Calculated properties

According to r2SCAN+rVV10, Y5Sb4Te (space group I4/mmm) has an ε″ (interband, 0.5 eV) of 2.0, an ε″ (interband, 0.75 eV) of 1.4, an ε″ (interband, 1 eV) of 3.0, an ε″ (interband, 1.25 eV) of 7.3, an ε″ (interband, 1.5 eV) of 8.0 and an ε″ (interband, 2 eV) of 11.
According to r²SCAN, ordered Sn$_{0.5}$Ge$_{0.25}$Si$_{0.25}$ (space group I$\bar{4}$2d) has a density of 5.02 g/cm³, an energy relative to competing phases of 91 meV atom⁻¹ and a crystal binding energy relative to isolated atoms of 3.68 eV per atom.
According to r²SCAN, Al$_{2}$La$_{3}$I$_{4}$ (space group P3m1) has a compression modulus of 17 GPa.
According to HSE06, fluorite-type RaF$_{2}$ has a calculated E$_{g}$ of 7.90 eV.
According to r²SCAN, Zn$_{3}$Cu$_{2}$Ba$_{2}$ (space group C2/m) has an ε″ (interband, 3 eV) of 8.6 and an ε″ (interband, 5 eV) of 4.0.
According to LDA, the (10-10) surface of LiSnS2 (space group R-3m) (4.3 Å film) (remark: doubtful: a label or description may not fit the structure that was computed) has a surface EA of 4.93 eV.
At the HSE06 level, Ta4N3 (space group I4/mmm) (+2.4% uniaxial strain along [001]) shows a V/N of 11.8 Å³/atom.
At the r2SCAN+rVV10 level, tetragonal AlInAs$_{2}$(001) [zincblende (100)] covered by cubic LaS(100) shows a minimum interfacial distance of 3.10 Å and a dipole-induced potential shift at the interface of -1.69 eV.
According to r2SCAN+rVV10, RaFe2Se4 (space group I4/m) (at 300 K) has a κ$_{ph}$ of 1.3 W/(m K), a κ$_{lat}$ without phonon-isotope scattering of 1.4 W/(m K), a phonon thermal conductivity for a grain size of 100 nm of 1.1 W/(m K), a lattice thermal diffusivity of 0.88 mm²/s, a volumetric heat capacity at constant volume of 1.51 MJ/(m³ K) and a specific-heat-weighted anharmonic phonon linewidth in percent of frequency of 3.1.
At the r²SCAN level, Ni5Zn2GaB2 (space group P4/mbm) shows a mean net atomic charge of Ni from Bader analysis of -0.15 e, a mean net atomic charge of Zn from Bader analysis of 0.54 e, a mean net atomic charge of Ga from Bader analysis of 0.19 e and a mean net atomic charge of B from Bader analysis of -0.26 e.
According to r²SCAN, AgBaB$_{9}$O$_{15}$ (space group R3c) (T = 300 K) has a cubic force at classical thermal amplitudes (% of harmonic) of 12.
According to r²SCAN, Ca$_{3}$LiSi$_{2}$N$_{5}$ (space group C2/c) has a stiffness coefficient c$_{44}$ of 44.0 GPa, a stiffness coefficient c$_{55}$ of 61.9 GPa, a stiffness coefficient c$_{66}$ of 89.7 GPa, a stiffness coefficient c$_{15}$ of -17.3 GPa, a stiffness coefficient c$_{25}$ of 13.3 GPa and a stiffness coefficient c$_{35}$ of -18.2 GPa.
According to r2SCAN+rVV10, Al$_{2}$NaCsBr$_{8}$ (space group R$\bar{3}$) has an E$_{hull}$ of 0.0 meV atom⁻¹, a crystal binding energy relative to isolated atoms of 3.33 eV per atom and a density of 3.65 g/cm³.
According to r²SCAN, amorphous Zr$_{0.66}$Ta$_{0.34}$ (remark: a learned potential made the glass; some cells are partly ordered) has a specific heat capacity in the harmonic approximation at 500 K of 0.202 J/(g K) and a specific heat capacity in the harmonic approximation at 600 K of 0.203 J/(g K).
At the r2SCAN+U level, HoCdMnScO6 (space group P21) shows a formation enthalpy of -2.86 eV per atom.
At the r²SCAN level, CrNbB$_{3}$ (space group Cmcm) shows an ω$_{p}$ of 2.72 eV, an rms Fermi velocity ⟨v_F²⟩^(1/2) of 2.68 ×10⁵ m/s, an interconnect figure of merit ρλ of 20.2 ×10⁻¹⁶ Ω m², a smallest intraband plasma frequency of 2.57 eV, a maximum Drude plasma frequency of 2.93 eV and a ρ$_{0λ}$ along the best axis of 17.9 ×10⁻¹⁶ Ω m².
At the r²SCAN level, Mg3ZnO4 (space group Pmmm) shows a highest phonon frequency ω$_{max}$ of 687 1/cm, a maximum longitudinal phonon frequency at the Gamma point of 687 1/cm, an average phonon frequency of 367 1/cm, a first-moment Debye temperature of 705 K, a largest gap in the phonon spectrum of 0 1/cm and a zero-point vibrational energy (ZPVE) of 68.3 meV atom⁻¹.
According to r2SCAN+U, Cu3TiO4 (space group P2/m) has an electron m* at 29° relative to the a axis of 2.5 m0, an electron effective mass m$_{e}$* along the b direction of 2.6 m0 and an effective electron mass at 29° to the ab-plane normal of 5.8 m0.
At the r²SCAN level, AlCo$_{2}$Tb$_{2}$ (space group Immm) shows an ω$_{p}$ of 2.31 eV, an rms Fermi velocity ⟨v_F²⟩^(1/2) of 2.37 ×10⁵ m/s, an interconnect figure of merit ρλ of 23.7 ×10⁻¹⁶ Ω m², a smallest intraband plasma frequency of 2.24 eV, a maximum Drude plasma frequency of 2.39 eV and a ρ$_{0λ}$ along the best axis of 22.7 ×10⁻¹⁶ Ω m².
At the HSE06 level, C2H6MnO6 (space group P21/c) shows a calculated direct gap E$_{g}$^dir of 5.07 eV.
At the r2SCAN+rVV10 with HSE06 band edges level, a C$_{\mathrm{Sb}}$ center in Zn$_{2}$CaSb$_{2}$ (space group P$\bar{3}$m1) (under the most favorable growth conditions for the defect) shows a defect formation enthalpy with the Fermi energy at midgap of 2.33 eV.
According to r²SCAN, CrS$_{2}$ (space group Fd$\bar{3}$m) has an unsigned quadrupole coupling constant (QCC) of S of 3.00 MHz and a highest ν$_{NQR}$(S) of 1.50 MHz.
At the r2SCAN+rVV10 level, tetragonal PbTiO$_{3}$(100) covered by cubic CdTe(110) shows a work per unit area to separate the interface into two free surfaces of 0.41 J/m2, a minimum interfacial distance of 2.24 Å and a dipole-induced potential shift at the interface of 0.67 eV.
According to PET-MAD-S 1.6 (machine-learned potential), BiHgSbF$_{8}$ (space group Cm) has a maximum phonon frequency at Γ (simulation cell) of 552.5 1/cm.
According to r2SCAN+rVV10 with HSE06 band edges, 1L-MgAl$_{2}$Se$_{4}$/1L-ZrSSe (remark: unreliable, as it has next to no gap) has a conduction band offset of MgAl$_{2}$Se$_{4}$ with respect to ZrSSe of 1.61 eV.
At the r²SCAN level, Al$_{8}$CoY$_{2}$ (space group P4/mmm) shows an ω$_{p}$ of 4.50 eV, an rms Fermi velocity ⟨v_F²⟩^(1/2) of 6.95 ×10⁵ m/s, an interconnect figure of merit ρλ of 17.7 ×10⁻¹⁶ Ω m², a smallest intraband plasma frequency of 2.74 eV, a maximum Drude plasma frequency of 5.16 eV and a ρ$_{0λ}$ along the best axis of 13.8 ×10⁻¹⁶ Ω m².
At the r²SCAN level, In$_{2}$ZnTe$_{3}$S (space group P1) shows a Kurtz–Perry effective second-harmonic generation coefficient d$_{KP}$ of 65.0 pm/V, a max. d$_{SHG}$ (all polarizations parallel) of 107 pm/V and a Miller's ratio of 0.183 pm/V.
At the r²SCAN level, Pd$_{4}$Cu$_{3}$O$_{12}$ (space group Im$\bar{3}$) shows a reflectance at a wavelength of 450 nm of 44 %, a reflectance at a wavelength of 550 nm of 37 %, a reflectance at a wavelength of 633 nm of 41 % and a reflectance at a wavelength of 650 nm of 42 %.
According to r²SCAN, Zn$_{5}$La (space group P6/mmm) has a V/N of 17.9 Å³/atom. In experiments on it, the volume is 18.36 Å³/atom (296 K, diffraction).
According to HSE06 with spin–orbit coupling, n-type carriers in TaInSr$_{2}$O$_{6}$ (space group P2$_{1}$/c) has a thermoelectric power (TEP) at 300 K with doping of 1e+18 per cubic centimetre of -506 μV/K, a thermoelectric power (TEP) at 300 K with doping of 1e+19 per cubic centimetre of -314 μV/K, a thermoelectric power (TEP) at 300 K with doping of 1e+20 per cubic centimetre of -150 μV/K and a thermoelectric power (TEP) at 300 K with doping of 1e+21 per cubic centimetre of -48 μV/K.
At the r²SCAN level, RhMnTaTi (space group P4mm) shows an ω$_{p}$ of 4.35 eV, an rms Fermi velocity ⟨v_F²⟩^(1/2) of 3.65 ×10⁵ m/s, an interconnect figure of merit ρλ of 10.3 ×10⁻¹⁶ Ω m², a smallest intraband plasma frequency of 4.04 eV, a maximum Drude plasma frequency of 4.50 eV and a ρ$_{0λ}$ along the best axis of 9.71 ×10⁻¹⁶ Ω m².
At the r²SCAN level, CeNa$_{2}$S$_{3}$ (space group C2/m) (T = 300 K) shows a lattice thermal conductivity along the a axis within a single 100 nm grain of 1.7 W/(m K), a single-grain lattice thermal conductivity κ$_{l}$ (b axis, 100 nm grain) of 1.5 W/(m K) and a κ$_{L}$ ∥ c (within one 100 nm grain) of 1.1 W/(m K).